Simulation summary

Within r²SCAN+U, F1 Mn3 O5 in C2/m is found to have a calculated band gap of the insulating spin channel of 2.52 eV.
Within DFT-r2SCAN, Al1 Ti1 V1 in C2/m (remark: metallic, and in good metals electrons carry most of the heat) is found to have a bulk modulus divided by modulus of rigidity of 1.69, a longitudinal sound velocity v_L of 6.96 km/s, a transverse elastic wave velocity v_t of 4.00 km/s, a Debye sound velocity v_D of 4.44 km/s, a T_D of 528 K and a minimum lattice thermal conductivity of 1.3 W/mK.
Within EAM (force field), Al1 Ta4 W5 in P4/mmm ((001) biaxial strain, ε = -0.5%) (remark: without LO-TO splitting) is found to have a top zone-centre optical mode of 271 cm-1.
Hf2ZrNi4P4 in I-42m was studied in MACE-MPA-0 (machine-learned potential), where its elastic stiffness c11 equals 229.8 GPa, its elastic stiffness c12 equals 114.0 GPa, its elastic stiffness c13 equals 106.3 GPa, its elastic stiffness c33 equals 270.3 GPa and its elastic stiffness c44 equals -60.65 GPa.
Fe1 O4 Rb2 Ti1 in I-4 was studied in DFT-HSE06, where its frequency of the highest optical mode at Γ calculated with the HSE06 hybrid functional, neglecting LO–TO splitting equals 800 cm-1, its integrated molar absorption coefficient of the strongest IR line at the HSE06 level equals 2950 km/mol per formula unit, its HSE06 total integrated infrared absorption intensity per unit volume equals 43.12 km/mol per Å³, its strongest IR line intensity normalized to the sum of all IR intensities, calculated with HSE06 equals 50 % and its strongest IR-active phonon frequency from the HSE06 hybrid functional equals 669 cm-1.
The (100) facet of Ge2 S6 Si1 in Ibam was studied in DFT-r2SCAN, where its surface formation energy equals 0.32 J/m^2.
Be1 O2 Zn1 in Pna2_1 was studied in a hybrid's calculation of manganese's light (HSE06 ΔSCF on r²SCAN+U's structure, scaled to measurement), where its photon energy of Mn(II) emission equals 2.24 eV.
Within r²SCAN+rVV10, Al1 Cr1 Pt1 Se4 in P-3m1 is found to have a mean atomic volume of 21.7 Å^3/atom.
Cs1 Cu1 S1 in Cmcm (for T = 300 K) was studied in r²SCAN+rVV10, where its median MFP of heat-carrying phonons equals 10 nm, its median phonon group velocity (heat-carrying modes) equals 1.5 km/s and its thermal-conductivity-weighted median phonon lifetime equals 6.3 ps.
Within HSE06+D3, β-pyrochlore RbOs2O6 is found to have a calculated E_g (direct) of 0.47 eV.
A fluorine self-interstitial neighboring the calcium vacancy (F_i–V_Ca) in alpha-calcium difluoride was studied in PBE0, where its trap level E_t − E_v (0/-) equals 1.82 eV and its trap level E_t − E_v (-/2-) equals 3.08 eV.
Dy2 Zn17 in P6_3/mmc was studied in DFT-r2SCAN, where its mean Bader charge on dysprosium atoms equals 1.52 e and its mean Bader charge on zinc atoms equals -0.18 e.